formula; symmetry; theory; bulk modulus [GPa]; measured
rock salt strontium monoselenide; Fm-3m, #225; vdW-DF-cx; 45; bulk modulus 45 GPa (powder, high-pressure X-ray diffraction)
Cu5Pd; P4/mmm, #123; DFT (r2SCAN); 166; -
NbAu4Zn3; P4/mmm, #123; DFT (r2SCAN); 148; -
Ba4BiTe2Br; I4/mmm, #139; PET-OMAD-S+D3(BJ) (machine-learned potential); 33; -
ThPt2Si2; Fmmm; DFT-PBEsol; 176; -
Hf6PdBi2; P-62m, #189; DFT (r2SCAN); 123; -
AgMnTaS4; Imma, #74; DFT (r2SCAN); 69; -
La3RuIn; P63/mmc, #194; DFT (r2SCAN); 43; -
TiCoPtZn; F-43m; DFT (r2SCAN); 184; -
MgHg2Se3; Imm2; DFT-PBEsol; 49; -
TlTbSe2; R-3m, #166; r2SCAN+rVV10; 46; -
tritin tetraoxide; P42/mbc, #135; r2SCAN+rVV10; 69; -
La2RhPdGe4; Amm2, #38; DFT (r2SCAN); 101; -
Y4SbTe2Se; P2/m, #10; r2SCAN+rVV10; 70; -
CuSn2GaO4; C2/m, #12; DFT-PBEsol; 70; -
FePd6Sb; P4/mmm, #123; DFT (r2SCAN); 174; -
Mg2InTaN4; I-42m, #121; DFT (r2SCAN); 140; -
Co2AlGe; P4/mmm; SevenNet-0 (machine-learned potential); 190; -
IrZrTe4; P2/m; rVV10; 32; -
Sr2Pt6BAs; I4mm, #107; DFT (r2SCAN); 133; -
WRh2Ir; Ama2, #40; DFT (r2SCAN); 336; -
monoclinic NiCo2Se4; C2/m, #12; DFT (r2SCAN); 81; -
KRbAuBr3F; Pm; DFT-PBEsol; 14; -
MnTeO3; Pnma; r2SCAN+U; 86; -
Ca2LaAgSe4; P2/m; r2SCAN+rVV10; 57; -
Ta2CoIrSn2; Pm, #6; DFT (r2SCAN); 187; -
beta-silver(I) iodide; -; DFT (LDA); 41; bulk modulus 24 GPa (B4, 295 K)
zircon-type gadolinium orthovanadate; -; vdW-DF-cx; 131; bulk modulus 114.6 GPa (powder, ultrasonic measurements)
La3Ag4Sn4; Immm, #71; DFT (r2SCAN); 72; -
YPt2Zn4; I4/mmm; DFT (r2SCAN); 141; -
Ir5NiSi6; C2/m, #12; MACE-MPA-0 (machine-learned potential); 208; -
Ti3HfC3; Cmcm; DFT-PBEsol; 213; -